With r2SCAN+rVV10, we obtain for Mn4Sb2Se (P42/nmc) a density of 5.18 g/cm³, an energy above competing phases of 92 meV/atom and a cohesive energy of 3.48 eV/atom.
Calculations on rutile-type SiO2 with GGA-PBE yield a shear modulus (Hill average) of 201.7 GPa, a Young's modulus (Hill average) of 484.4 GPa, an elastic constant C11 of 391.6 GPa, an elastic constant C12 of 164.2 GPa and an elastic constant C13 of 176.4 GPa. When SiO2 (P42/mnm) is measured, the shear modulus is 220 GPa (stishovite (rutile structure), 298 K, isotropic average), the Young's modulus is 536.2 GPa (single crystal, Hill average of measured single-crystal constants), the C11 is 453 GPa (stishovite (rutile structure), 298 K), the C12 is 211 GPa (stishovite (rutile structure), 298 K) and the C13 is 204 GPa (stishovite, Brillouin scattering).
Calculations on Tl4ZnCl6 (Pmn21) with r2SCAN+rVV10 yield a magnetic moment of 0.00 μB/atom.
With r2SCAN+rVV10, we obtain for Sr3MgPt2 (P21/m) a density of 6.92 g/cm³, an energy above competing phases of 26 meV/atom, a cohesive energy of 4.01 eV/atom and a states at Fermi level of 0.31 per eV per atom.